DFT results

DFT-HSE06 predicts that LiFeS2 (space group I222) has a calculated least direct gap of 2.65 eV. r2SCAN+U gives HgFe2VO6 (space group P-1) a net moment of 0.00 μB per atom. DFT-PBE predicts that NiFeSi2 (space group P2_1) has a net moment of 0.00 μB per atom. optB86b-vdW predicts that PI3 (space group P63) has an energy of formation of -0.03 eV per atom. When it is measured, the formation enthalpy is -10.9 kcal/mol (hexagonal, 298 K). MEAM (force field) gives rock-salt TiN (space group Fm-3m) (at 1.5 GPa) a volume of 9.5 Å³ per atom. In the lab, TiN (Fm-3m) at ambient pressure shows a volume of 9.49 Å³/atom (diffraction). DFT-r2SCAN predicts that CuLiGe (space group Pnma) (no spin) has a calculated band gap of 0.00 eV. phonons alone in PBEsol, at 300 K gives PbCa (space group P4/mmm) a mean free path of electrons at 300 K of 9.6 nm. r2SCAN, from the optical spectrum predicts that TiRh7 (space group Fm-3m) has a plasma energy of the free electrons of 7.11 eV. DFT-r2SCAN gives PrCoO3 (space group R-3c) an energy of formation of -2.50 eV per atom. r2SCAN+rVV10 gives NaCaC9 (space group P-3m1) a net moment of 0.00 μB per atom. DFT-r2SCAN gives CuNa2P (space group Cmcm) an energy of formation of -0.47 eV per atom. DFT-r2SCAN gives Al3Rh2Li (space group P-3m1) a volume of 13.3 Å³ per atom. DFT-PBE predicts that the (100) MoNb surface (space group Cmmm) (6.5 Å film) has a work function of 3.77 eV. DFT-PBE predicts that Sn4Au5Cs (space group P-3m1) has a volume of 27.5 Å³ per atom. PBE+D3 predicts that GaAlN2 (space group P3m1) has a calculated smallest direct gap of 2.799 eV. r2SCAN+U+rVV10 predicts that MnSbF8 (space group P-1) has a calculated band gap of 1.96 eV. DFT-PBEsol predicts that half-Heusler CoZrSb (on the lattice of ZrCoBi) has a calculated band gap of 1.03 eV. DFT-r2SCAN predicts that defect chalcopyrite Ga2CdSe4 has an energy of formation of -0.75 eV per atom. r2SCAN+rVV10 predicts that Rb3SbTe4 (space group I-43m) has a density of 4.47 g/cm³, an energy above competing phases of 21 meV/atom and a cohesive energy of 2.73 eV/atom. HSE06@PBE predicts that the (110) chalcopyrite SnBeP2 surface (5.7 Å film) has a surface electron affinity of 5.09 eV. DFT-HSE06 gives W2AgErO8 (space group C2/m) (remark: 4f levels left out) a calculated least direct gap of 4.59 eV. DFT-r2SCAN predicts that AgPdHf (space group I4mm) has a density of 12.38 g/cm³, a cohesive energy of 4.92 eV/atom and a states at Fermi level of 0.35 per eV per atom. DFT-PBE predicts that Zn2GeS4 (space group I-4) has a volume of 21.3 Å³ per atom. DFT-PBE predicts that TiZr2Si3O12 (space group P2) has a mean electron mass of 2.25 electron masses.